DFT results

HSE06 gives lead tin sulfide (PbSn2S5) [Pnma] a computed electronic band gap of 1.13 eV.

r²SCAN+rVV10 gives barium palladium nitride (Ba6PdN) [C2/m] a computed electronic band gap of 0.00 eV.

r²SCAN+rVV10 gives barium silver cadmium chloride (BaAgCdCl6) [C2] a computed electronic band gap of 0.62 eV.

HISS predicts that CuC2N2Se2 [P-1] (on the lattice of CuC2N2S2) has a computed electronic band gap of 1.65 eV.

HSE06 gives bismuth tin sulfide (Bi2SnS4) [P63mc] a computed electronic band gap of 1.12 eV. Experimentally, Bi2SnS4 (hexagonal) has a band gap of 0.54 eV.

HSE06 predicts that Ba2ThZrO6 [P21/c] has a computed electronic band gap of 5.41 eV.

HSE06 gives Ba2SeO5 [I4mm] a computed electronic band gap of 3.86 eV.

HSE06 predicts that orthorhombic PdS2 has a computed electronic band gap of 0.81 eV. In experiments on PdS2 (Pbca), the band gap is 0.7 eV.

r²SCAN+rVV10 predicts that Ce2H2IBr3 [P3m1] has a computed electronic band gap of 0.79 eV.

r2SCAN gives silver gold iodide (AgAu2I4) [C2] a computed electronic band gap of 0.00 eV.

r²SCAN+SOC gives the La-Zn-Ga compound LaZn4Ga2 [Cmmm] a computed electronic band gap of 0.00 eV.

HSE06 predicts that CsTlGeF6 [P312] has a computed electronic band gap of 5.83 eV.

PBEsol gives zirconium cobalt silicide (Zr3Co4Si4) [Immm] a computed electronic band gap of 0.00 eV.

HSE06 predicts that barium indium titanium oxide (Ba3InTi2O9) [P-3m1] has a computed electronic band gap of 0.00 eV.

PBEsol predicts that VHf2NbC4 [Pmmm] has a computed electronic band gap of 0.00 eV.

HSE06 gives titanium platinum sulfide (TiPt2S6) [P-31m] a computed electronic band gap of 1.66 eV.